Crystal; Symmetry; System; Functional; Remark; Result; measured
Li4WO5; I4; -; r2SCANh; -; "calculated minimum direct band gap 4.71 eV; calculated band-gap energy (incl. SOC) 4.55 eV; D_calc 5.52 g/cm3; signed distance to the hull of all other phases (positive above) 31 meV per atom"; Li4WO5 (P-1): band gap = 4.12 eV (powder, UV-Vis diffuse reflectance), optical gap = 4.12 eV (powder, absorption onset in UV-Vis diffuse reflectance)
PbHClF2; P21/m; -; r2SCAN+rVV10; -; atomic volume 15.2 Å³/atom; -
KNaSiO3; P21; -; an estimate of the light of Eu²⁺ (r2SCAN+U ΔSCF, scaled to measurement, and a learned potential's force constants for a structure that it relaxed and DFT didn't); -; estimated Eu²⁺ 5d–4f emission energy 2.40 eV; -
SrMg2Si2; P-3m1; -; DFT (PBEsol); -; "D_calc 2.520 g/cm3; average distance from each atom to its closest neighbor 2.797 Å; cell length a 4.430 Å; unit-cell edge length c 7.459 Å; mean bond length between the Mg site and its 4 nearest neighbours 2.706 Å"; -
hafnium(IV) bromide; P2/c; NM calculation; DFT (PBE); -; "D_calc 3.96 g/cm3; cohesion energy 3.80 eV atom⁻¹"; "HfBr4 (Pa-3): cohesive energy = 3.92 eV per atom (heats of formation); HfBr4 (cubic, Pa-3): density = 4.9 g/cm³ (298 K)"
HgAl2S4; I-4; -; PBEsol+D3(BJ); -; atomic volume 21.0 Å³/atom; volume = 22.07 Å³/atom (diffraction)
BeZn3S3Se; P3m1; -; HSE03; -; calculated direct band gap 2.976 eV; -
Ruddlesden-Popper Sr2ZrO4; I4/mmm; -; r2SCAN+rVV10; -; "D_calc 5.11 g/cm3; signed distance to the hull of all other phases (positive above) 39 meV per atom; cohesion energy 6.48 eV atom⁻¹"; -
galena (lead monosulfide); -; biaxially strained by +3% in the (001) plane, cell otherwise fixed; GW (G₀W₀@PBE); -; calculated band gap Eg 0.93 eV; unstrained PbS (Fm-3m): band gap = 0.41 eV (powder, diffuse reflectance)
NaCaBi; P63/mmc; -; r2SCAN+rVV10; -; calculated band gap Eg 0.00 eV; -
zincblende aluminium arsenide; F-43m; -; r2SCAN meta-GGA; -; CBM effective mass 0.31 m₀; electron mass = 0.71 m_e (low temperature)
half-Heusler TaFeSb; -; -; HSE06 hybrid DFT; -; calculated band gap Eg 1.62 eV; band gap = 0.53 eV (room-temperature FTIR reflectance)
Sr2Ni2GeP; Pnma; -; r2SCAN+rVV10; -; enthalpy of formation -0.59 eV atom⁻¹; -
B2 PdCu; Pm-3m; +1.2% biaxial strain in the (001) plane; SevenNet-0 (machine-learned potential); -; "strain energy 0.102 meV per atom; mean in-plane normal stress in the tension-positive convention 0.111 GPa"; -
rocksalt rubidium bromide; Fm-3m; external pressure of 4.5 GPa; PET-OMAD-S (machine-learned potential); -; "GH 8.43 GPa; aggregate Young's modulus Y (VRH) 23.41 GPa; C11 87.06 GPa; C12 8.80 GPa; C44 0.54 GPa; Poisson's ratio (Hill) 0.388"; "RbBr (Fm-3m) at ambient pressure: Young's modulus = 17 GPa (polycrystal, 298 K), C11 = 31.5 GPa, C12 = 4.8 GPa (single crystal), Poisson's ratio = 0.298 (isotropic average of measured elastic constants); RbBr (NaCl type, Fm-3m) at ambient pressure: C44 = 3.8 GPa (single crystal, 298 K); RbBr (rock salt, Fm-3m) at ambient pressure: shear modulus = 6.46 GPa (single crystal, 295 K, Hill average of single-crystal constants, ultrasonic pulse)"
copper silver sulfide; Cmcm; -; HSE06 hybrid DFT; -; calculated minimum direct band gap 1.11 eV; AgCuS (room-temperature orthorhombic (beta), Cmc21): band gap = 1.25 eV (powder, 300 K, diffuse reflectance)
Mg2Pt3O8; P63mc; -; r2SCAN meta-GGA; -; enthalpy of formation -1.34 eV atom⁻¹; -
dialuminum triselenide(0 1 0) surface; Cc; 10.0 Å slab; r2SCAN meta-GGA; -; calculated band gap Eg 2.28 eV; bulk Al2Se3 (α, monoclinic, Cc): band gap = 3.1 eV
KNaTeS2; Cmc21; -; r2SCAN meta-GGA; -; "D_calc 3.10 g/cm3; cohesion energy 2.90 eV atom⁻¹"; -
caesium hexachlorogermanate; Fm-3m; -; r2SCAN meta-GGA; -; "D_calc 3.322 g/cm3; average distance from each atom to its closest neighbor 2.615 Å; cell length a 10.33 Å; first-shell ⟨d⟩ at the Cl site 2.316 Å"; density = 3.45 g/cm³ ((NH4)2PtCl6 type, single crystal), a = 10.21 Å (I1_1)
B20 chromium monosilicide; -; -; DFT (PBE); -; enthalpy of formation -0.29 eV atom⁻¹; formation enthalpy = -15 kcal/mol (298 K)
RbLaTiO4; P4/nmm; -; r2SCAN meta-GGA; -; "D_calc 5.38 g/cm3; signed distance to the hull of all other phases (positive above) -8 meV per atom; cohesion energy 6.19 eV atom⁻¹"; -
MnB4O5N2; Imm2; -; r2SCAN meta-GGA; -; "largest site-resolved magnetic moment 2.21 Bohr magnetons; saturation magnetization 0.00 T"; -
FeCrS2; P-3m1; -; r2SCAN meta-GGA; -; enthalpy of formation -0.71 eV atom⁻¹; -
Li4AgI5; R-3m; -; r2SCAN meta-GGA; doubtful: it includes the strain energy of another functional's geometry; enthalpy of formation -1.27 eV atom⁻¹; -
aluminium orthoborate; C2/c; -; r2SCAN meta-GGA; -; "D_calc 3.81 g/cm3; signed distance to the hull of all other phases (positive above) 50 meV per atom; cohesion energy 6.57 eV atom⁻¹"; -
Th2Rh; I4/mcm; -; r2SCAN meta-GGA; -; atomic volume 25.7 Å³/atom; -
CsZn2F5; Cc; -; DFT (PBE); -; atomic volume 18.7 Å³/atom; -
TiVC2; P4/mmm; -; DFT (PBEsol); -; enthalpy of formation -0.72 eV atom⁻¹; -
BaSc(BO3)(CO3); P21/m; -; r2SCAN meta-GGA; -; enthalpy of formation -2.83 eV atom⁻¹; -
Tl4YAgTe4; P21/m; -; r2SCAN+rVV10; -; signed distance to the hull of all other phases (positive above) 45 meV per atom; -
PrSbTe; P4/nmm; -; r2SCAN+rVV10; 4f moments left out; magnetization M 0.00 μB/atom; -